Calculations on Ruddlesden-Popper IrSr2O4 with r2SCAN yield a site-resolved magnetic moment (Ir) of 0.47 μB. Measurements on it find an ordered moment of 0.208 μB (tetragonal layered perovskite, single crystal, for Ir, 4 K, single-crystal neutron diffraction).
Calculations on AgMg2La3 (space group Cmmm, no. 65) with r2SCAN yield a perceptual lightness L* of 80, a colour parameter a* of -2, a CIELAB b* of 2 and a C*_ab of 3.
Calculations on holes in Ca2Ta2O7 (space group Fd-3m) with r2SCAN with spin–orbit coupling yield a 900 K Seebeck coefficient when doped to 1e+18 carriers per cubic centimeter of 819 uV/K, a 900 K Seebeck coefficient when doped to 1e+19 carriers per cubic centimeter of 621 uV/K, a 900 K Seebeck coefficient when doped to 1e+20 carriers per cubic centimeter of 423 uV/K and a 900 K Seebeck coefficient when doped to 1e+21 carriers per cubic centimeter of 225 uV/K.
Calculations on VRhO4 (space group Cmcm, no. 63) with r2SCAN yield a Pugh's ductility index (B/G) of 1.91, a speed of sound (longitudinal) of 6.01 km/s, a transverse speed of sound of 3.33 km/s, a mean sound velocity v_m of 3.71 km/s, a Θ_D of 483 K and a lower limit of lattice thermal conductivity of 1.3 W/(m K).